Within r2SCAN, Co6 Y1 in Pnnm is found to have a magnetic moment of 1.44 μB per atom. Within PET-OMAD-S (machine-learned potential), La1 Os2 Si2 in I4/mmm is found to have a volume of 17.6 Å³ per atom. Within r2SCAN, Ba2 H6 Mg1 in P-3m1 is found to have a formation energy of -0.57 eV per atom. Within LDA, the (010) face of Ag2 O4 Sn1 Zn1 in C2/m (8.0 Å thin film) (remark: doubtful: the k-points may have missed a band edge, or a crossing of bands) is found to have a surface ionization energy of 5.76 eV. orthoferrite TmFeO₃ was studied in r2SCAN (remark: 4f moments left out), where its magnetic moment equals 0.00 μB per atom. Ca1 Co2 Ge2 in I4/mmm was studied in PBEsol, where its density equals 6.432 g/cm³, its mean distance to the nearest neighbour equals 2.459 Å, its lattice constant a equals 3.916 Å, its lattice constant c equals 10.21 Å and its mean distance from the Co site to its 4 nearest neighbours equals 2.305 Å. In experiments on it, a = 4, c = 10.33 Å. Within HSE06, bismuth oxide in P2₁3 is found to have a theoretical least direct gap of 3.90 eV. When Bi2O3 (β, tetragonal, P-421c) is measured, the band gap is 2.58 eV. Pa1 Zn3 in P6₃/mmc was studied in r2SCAN, where its phonon-limited resistivity at 300 K equals 54.8 μΩ cm.